Computed values

## Mn2ZrWO8 in Cmmm
r2SCAN+SOC results
MCA constant: 1.68 MJ/m³
E_MCA: 0.73 meV per magnetic atom

## MnPd3Cu2 in P-3m1
r2SCAN+SOC results
MCA constant: 0.16 MJ/m³
E_MCA: 0.082 meV per magnetic atom
μ₀H_a: 0.60 T
magnetic hardness parameter κ: 0.67
upper limit of the energy product: 90 kJ/m³
spin contribution to the magnetization: 0.67 T

## Y2FeIr3 in R-3m
r2SCAN+SOC results
MCA constant: 4.52 MJ/m³

## ZnMnSnO4 in P4122
r2SCAN+SOC results
MCA constant: -0.010 MJ/m³
E_MCA: -0.0054 meV per magnetic atom

## MoPt6Zn in P4/mmm
r2SCAN+SOC results
MCA constant: 0.66 MJ/m³
E_MCA: 0.50 meV per magnetic atom

## MnCuAu in I4mm
r2SCAN+SOC results
MCA constant: -1.94 MJ/m³
E_MCA: -0.53 meV per magnetic atom
spin contribution to the magnetization: 1.08 T

## Ni3Ir2Pt2 in C2/m
r2SCAN+SOC results
MCA constant: 6.52 MJ/m³
E_MCA: 1.3 meV per magnetic atom
magnetic hardness parameter κ: 5.55
upper limit of the energy product: 53 kJ/m³
spin contribution to the magnetization: 0.52 T

## V2ZnAl in P4/mmm
r2SCAN+SOC results
MCA constant: 0.35 MJ/m³
E_MCA: 0.061 meV per magnetic atom

## GeVSe3 in P-1
r2SCAN+SOC results
MCA constant: 0.067 MJ/m³
E_MCA: 0.047 meV per magnetic atom

## Mg2MnN2 in C2/m
r2SCAN+SOC results
MCA constant: 0.73 MJ/m³
E_MCA: 0.27 meV per magnetic atom

## V5Fe6Sn in Immm
r2SCAN+SOC results
MCA constant: 0.33 MJ/m³
E_MCA: 0.029 meV per magnetic atom
μ₀H_a: 1.9 T
magnetic hardness parameter κ: 1.45
upper limit of the energy product: 39 kJ/m³
spin contribution to the magnetization: 0.44 T

## LiCoAs in P4/nmm
r2SCAN+SOC results
MCA constant: 0.61 MJ/m³

## MnRhSe4 in P2/m
r2SCAN+SOC results
MCA constant: 0.25 MJ/m³

## Fe2MoSi in P4/mmm
r2SCAN+SOC results
MCA constant: 1.33 MJ/m³
E_MCA: 0.21 meV per magnetic atom

## Ca3MnBr8 in R-3m
r2SCAN+SOC results
MCA constant: 0.011 MJ/m³
E_MCA: 0.025 meV per magnetic atom

## Fe7Co in Pmmm
r2SCAN+SOC results
MCA constant: 0.21 MJ/m³
E_MCA: 0.015 meV per magnetic atom
μ₀H_a: 0.21 T
magnetic hardness parameter κ: 0.20
upper limit of the energy product: 392 kJ/m³
spin contribution to the magnetization: 2.55 T

## AlCrTaO6 in P42nm
r2SCAN+SOC results
MCA constant: 0.078 MJ/m³
E_MCA: 0.044 meV per magnetic atom
spin contribution to the magnetization: 0.26 T

## TaV2Ga in P4/mmm
r2SCAN+SOC results
MCA constant: -1.51 MJ/m³
E_MCA: -0.29 meV per magnetic atom

## AgNb3VS8 in R3m
r2SCAN+SOC results
MCA constant: -0.36 MJ/m³
E_MCA: -0.27 meV per magnetic atom
spin contribution to the magnetization: 0.09 T

## Mn2ZrS4 in P4122
r2SCAN+SOC results
MCA constant: 0.018 MJ/m³
E_MCA: 0.0082 meV per magnetic atom

## VFeCo in I4mm
r2SCAN+SOC results
MCA constant: -1.83 MJ/m³
E_MCA: -0.14 meV per magnetic atom
spin contribution to the magnetization: 0.95 T

## YCo4Si in P-6m2
r2SCAN+SOC results
MCA constant: 1.13 MJ/m³
μ₀H_a: 3.6 T
magnetic hardness parameter κ: 1.52
upper limit of the energy product: 123 kJ/m³
spin contribution to the magnetization: 0.79 T
measured: YCo4Si (alloy, P6/mmm): saturation moment per atom 0.4491 μB (5 K, SQUID saturation magnetisation)

## Fe2Pt in I41/amd
r2SCAN+SOC results
MCA constant: -2.73 MJ/m³
E_MCA: -0.34 meV per magnetic atom
spin contribution to the magnetization: 1.85 T

## mawbyite (PbFe2(AsO4)2(OH)2)
r2SCAN+SOC results
MCA constant: 0.24 MJ/m³
E_MCA: 0.15 meV per magnetic atom

## Cs2MnSnBr6 in Fm-3m
r2SCAN+SOC results
MCA constant: -0.010 MJ/m³
E_MCA: -0.022 meV per magnetic atom

## Mn2TiS4 in C2/m
r2SCAN+SOC results
MCA constant: 0.12 MJ/m³

## Rb4Mn3F10 in I4/mmm
r2SCAN+SOC results
MCA constant: 0.024 MJ/m³
E_MCA: 0.014 meV per magnetic atom

## Ca3Ni8Pt in R-3m
r2SCAN+SOC results
MCA constant: 0.59 MJ/m³
E_MCA: 0.081 meV per magnetic atom
μ₀H_a: 7.2 T
magnetic hardness parameter κ: 4.18
spin contribution to the magnetization: 0.21 T

## Ni7RhPt2 in P-1
r2SCAN+SOC results
MCA constant: 3.12 MJ/m³
E_MCA: 0.29 meV per magnetic atom
μ₀H_a: 12 T
magnetic hardness parameter κ: 3.07
upper limit of the energy product: 83 kJ/m³
spin contribution to the magnetization: 0.65 T

## CrMnInC in P-3m1
r2SCAN+SOC results
MCA constant: 0.48 MJ/m³
E_MCA: 0.081 meV per magnetic atom

## CrFe2Pd9 in P4/mmm
r2SCAN+SOC results
MCA constant: -0.63 MJ/m³
E_MCA: -0.23 meV per magnetic atom
spin contribution to the magnetization: 0.37 T

## MgCrP2O7 in P-1
r2SCAN+SOC results
MCA constant: 0.53 MJ/m³
E_MCA: 0.40 meV per magnetic atom
μ₀H_a: 3.5 T
magnetic hardness parameter κ: 2.13
upper limit of the energy product: 29 kJ/m³
spin contribution to the magnetization: 0.38 T